Q: What does r2SCAN give for rhombohedral Al4C3 in R-3m (-4.5% uniaxial strain along [1-100])?
A: The a-axis lattice constant is 3.237 Å, the unit-cell edge length c is 25.02 Å, the calculated density is 3.066 g/cm3, the mean distance to the closest neighbouring atom is 1.939 Å, the shortest C–X distance (X in the first shell) is 1.913 Å and the distance from carbon to the furthest atom in its first coordination sphere is 2.180 Å.
When unstrained Al4C3 (D71, R-3m) is measured, a = 3.33, c = 24.94 Å. When unstrained Al4C3 (R-3m) is measured, the density is 2.99 g/cm³ (theoretical density).

Q: What does RPBE give for monoclinic Pb₂VO₂(SeO₃)₂Cl in P2₁ (remark: it relaxed far from the starting structure)?
A: The a-axis lattice constant is 9.169 Å, the unit-cell edge length b is 5.484 Å, the unit-cell edge length c is 12.167 Å and the β is 115.29 degrees.
Measurements on it find a = 8.333, b = 5.317, c = 10.71 Å (single crystal, 293 K, single-crystal X-ray diffraction, on the paper's own axes).

Task: estimate the r2SCAN result for V5Ir in Cmmm (+1.5% biaxial strain in the (100) plane).
Answer: a-axis lattice constant 4.227 Å, unit-cell edge length b 12.72 Å, unit-cell edge length c 3.003 Å, calculated density 9.195 g/cm3, mean distance to the closest neighbouring atom 2.578 Å and shortest V–X distance (X in the first shell) 2.571 Å

Task: estimate the r2SCAN result for trigonal ordered ZnS₀.₅Se₀.₅ in P3m1.
Answer: a-axis lattice constant 3.900 Å, unit-cell edge length c 6.411 Å, calculated density 4.753 g/cm3, mean distance to the closest neighbouring atom 2.364 Å, shortest Se–X distance (X in the first shell) 2.422 Å and distance from selenium to the furthest atom in its first coordination sphere 2.456 Å

Task: estimate the rVV10 result for rhombohedral ErHCl in R-3m.
Answer: a-axis lattice constant 3.806 Å, unit-cell edge length c 27.14 Å, calculated density 5.963 g/cm3, mean distance to the closest neighbouring atom 2.399 Å and average spacing between adjacent layers 9.045 Å
Measurements on ErHCl (R-3m) find a = 3.705, c = 27.188 Å (diffraction).

Task: estimate the HSE06+D3 result for triclinic C₁₂H₁₀Cl₂HgN₂O₄ in P-1 (at 1 GPa).
Answer: a-axis lattice constant 3.741 Å, unit-cell edge length b 6.314 Å, unit-cell edge length c 14.30 Å, calculated density 2.612 g/cm3, mean distance to the closest neighbouring atom 1.268 Å and shortest N–X distance (X in the first shell) 1.325 Å
In the lab, C12H10Cl2HgN2O4 (P-1) shows a = 3.83, b = 6.563, c = 14.583 Å (single crystal, 298 K, single-crystal X-ray diffraction, on the paper's own axes).

Task: estimate the r²SCAN+D3(BJ) result for SeO2 in P21 (remark: doubtful).
Answer: a-axis lattice constant 3.889 Å, unit-cell edge length b 4.503 Å and unit-cell edge length c 5.247 Å

Q: What does r2SCAN give for tetragonal AgCu₂Al intermetallic in I-4m2?
A: The a-axis lattice constant is 3.737 Å, the unit-cell edge length c is 7.792 Å, the calculated density is 7.995 g/cm3 and the mean distance to the closest neighbouring atom is 2.642 Å.